When BaNiAl9 (P63/mmc) is calculated with DFT-r2SCAN, the shear modulus is 46.1 GPa, the Young's modulus is 115 GPa, the Poisson ratio is 0.24, the density is 3.59 g/cm³, the hydrostatic bulk modulus is 72.7 GPa and the universal anisotropy index is 0.31.
We ran DFT-r2SCAN on CoNi2Cu2 (P4/nmm) and found that its shear modulus is 77 GPa and its Young's modulus is 204 GPa.
We ran r²SCAN+rVV10 on MgCdGe2As2P2 (C2) and found that its shear modulus is 33 GPa and its Young's modulus is 85 GPa.
When Mn2CoGe2 (Pnma) is calculated with DFT-r2SCAN, the shear modulus is 72 GPa and the Young's modulus is 175 GPa.
When SrCaMnO4 (I4mm) is calculated with DFT-r2SCAN, the shear modulus is 89 GPa and the Young's modulus is 223 GPa.
We ran r²SCAN+U+rVV10 on AuTiF6 (P-1) and found that its shear modulus is 11.8 GPa, its Young's modulus is 31.5 GPa, its Poisson ratio is 0.33, its density is 5.49 g/cm³, its hydrostatic bulk modulus is 28.8 GPa and its universal anisotropy index is 13.
When CaZrS3 (Pnma) is calculated with DFT-r2SCAN, the shear modulus is 33.6 GPa, the Young's modulus is 87.4 GPa, the Poisson ratio is 0.30, the density is 3.62 g/cm³, the hydrostatic bulk modulus is 72.6 GPa and the universal anisotropy index is 0.58.
We ran DFT-r2SCAN on Y3Ga4Al7 (C2/m) and found that its shear modulus is 45.4 GPa, its Young's modulus is 115 GPa, its Poisson ratio is 0.27, its density is 4.65 g/cm³, its hydrostatic bulk modulus is 83.2 GPa and its universal anisotropy index is 0.50.
Measurements on NaSi (C2/c) find a bulk modulus of 24 GPa (powder, Murnaghan equation of state). We ran DFT-r2SCAN on NaSi (C2/c) and found that its shear modulus is 11.2 GPa, its Young's modulus is 28.3 GPa, its Poisson ratio is 0.27, its density is 1.79 g/cm³, its hydrostatic bulk modulus is 17.6 GPa and its universal anisotropy index is 2.1.
When TaNbNi (Fmmm) is calculated with DFT-r2SCAN, the shear modulus is 80.7 GPa, the Young's modulus is 215 GPa, the Poisson ratio is 0.33, the density is 11.9 g/cm³, the hydrostatic bulk modulus is 218 GPa and the universal anisotropy index is 0.24.
When Heusler Au2ZrIn (Fm-3m) is calculated with DFT-r2SCAN, the shear modulus is 26.1 GPa, the Young's modulus is 73.8 GPa, the Poisson ratio is 0.41, the density is 12.8 g/cm³, the hydrostatic bulk modulus is 139 GPa and the universal anisotropy index is 7.6.
When Hf3Pt2AuZn3 (P-62m) is calculated with DFT-r2SCAN, the shear modulus is 58.4 GPa, the Young's modulus is 156 GPa, the Poisson ratio is 0.34, the density is 14.1 g/cm³, the hydrostatic bulk modulus is 157 GPa and the universal anisotropy index is 1.1.
We ran DFT-r2SCAN on LaAu2ZnGa (I-4m2) and found that its shear modulus is 15.3 GPa, its Young's modulus is 43.7 GPa, its Poisson ratio is 0.43, its density is 10.6 g/cm³, its hydrostatic bulk modulus is 97.8 GPa and its universal anisotropy index is 3.6.
When YTiN2 (R-3m) is calculated with DFT-r2SCAN, the shear modulus is 156 GPa, the Young's modulus is 379 GPa, the Poisson ratio is 0.21, the density is 5.83 g/cm³, the hydrostatic bulk modulus is 221 GPa and the universal anisotropy index is 0.04.
When ScRh2Sn2 (Pmmn) is calculated with DFT-r2SCAN, the shear modulus is 57.2 GPa, the Young's modulus is 150 GPa, the Poisson ratio is 0.31, the density is 8.48 g/cm³, the hydrostatic bulk modulus is 131 GPa and the universal anisotropy index is 0.12.
When Ti3Te (Pm-3m) is calculated with DFT-r2SCAN, the shear modulus is 34.0 GPa, the Young's modulus is 92.4 GPa, the Poisson ratio is 0.36, the density is 6.36 g/cm³, the hydrostatic bulk modulus is 111 GPa and the universal anisotropy index is 16.